Calculated properties

Compound & Space group & Functional & Average linear thermal expansion coefficient at 300 K [×10⁻⁶ K⁻¹] & Mode-averaged Grüneisen parameter at T = 300 K & Isobaric heat capacity Cp at T = 300 K [J/(mol K)] & Entropy at 298.15 K [J/(mol K)] & experiment \\
\hline
IrRhAl2 & P4/mmm, no. 123 & PET-OMAD-S (machine-learned potential) & 8.821 & 1.982 & 90.60 & 105.00 & - \\
rock-salt LaP & Fm-3m, no. 225 & PET-OMAD-S (machine-learned potential) & 17.09 & 2.348 & 49.64 & 75.88 & heat capacity 44.36 J/(mol K) (single crystal, 300 K, relaxation calorimetry) \\
TaTiC2 & P4/mmm, no. 123 & PBEsol & 5.267 & 1.722 & 72.04 & 64.48 & - \\
YAg & Pm-3m & PBEsol & 12.97 & 1.629 & 50.86 & 94.24 & - \\